Simulation summary

| Compound | Symmetry | Functional | Volume [Å³ per atom] | experiment |
|---|---|---|---|---|
| Mn₄Nb₂O₉ | P3̄c1 | B3LYP | 11.9 | volume 11.77 Å³/atom (diffraction) |
| Al₂NbW₅ | Cmmm | PET-MAD-S 1.6 (machine-learned potential) | 15.8 | - |